Calculated properties

## bcc W
PBE results
near-Fermi-level density of states (DOS, window half-width ≈ 0.2 eV): 0.451 states/eV per atom
average electron speed at the Fermi level: 8.196 10⁵ m/s
direction-averaged ωp: 7.732 eV
orientationally averaged ρλ figure of merit: 8.047 10⁻¹⁶ Ω m²
measured: plasma energy = 6.41 eV (Drude fit by eye to infrared optical constants); W (Im-3m): product of resistivity and mean free path = 10.1 10⁻¹⁶ Ω m² (film, by Fuchs' model, Fuchs-Sondheimer fit of resistivity against thickness)

## AlAsIn2P2 (#119)
PET-OMat-S (machine-learned potential) results
lowest q = 0 optical phonon frequency ν_opt (minus sign if imaginary): 56.46 cm^-1
directionally averaged lattice thermal conductivity κL at 300 K: 17.62 W/mK
κL perpendicular to c at 300 K: 20.38 W/mK
average κL at 300 K (isotopically pure): 17.64 W/mK

## BaCa2PtAu3 (Imm2)
PBE results
volume per atom: 26.4 Å3/atom

## Cl12Sc7 (#146)
r²SCAN results
largest site-resolved magnetic moment: 0.52 Bohr magnetons
magnetisation μ0M: 0.00 T

## gamma-CuTi (#129), -1.2% biaxial strain in the (110) plane
PBEsol results
volume per atom: 13.6 Å3/atom
measured: unstrained CuTi (P4/nmm): volume = 14.22 Å³/atom (diffraction)

## LiMn3N4V (#215)
r2SCAN+rVV10 results
largest site-resolved magnetic moment: 3.49 Bohr magnetons
magnetisation μ0M: 0.00 T
energy change from FM to the most stable non-FM ordering: -223 meV per magnetic atom

## AgMo (#51)
PBE results
remark: without LO-TO splitting
highest-frequency Γ mode without LO–TO splitting: 195 cm^-1

## rock-salt SSc (#225)
PBE results
near-Fermi-level density of states (DOS, window half-width ≈ 0.2 eV): 0.509 states/eV per atom
average electron speed at the Fermi level: 7.490 10⁵ m/s
direction-averaged ωp: 6.772 eV
orientationally averaged ρλ figure of merit: 8.478 10⁻¹⁶ Ω m²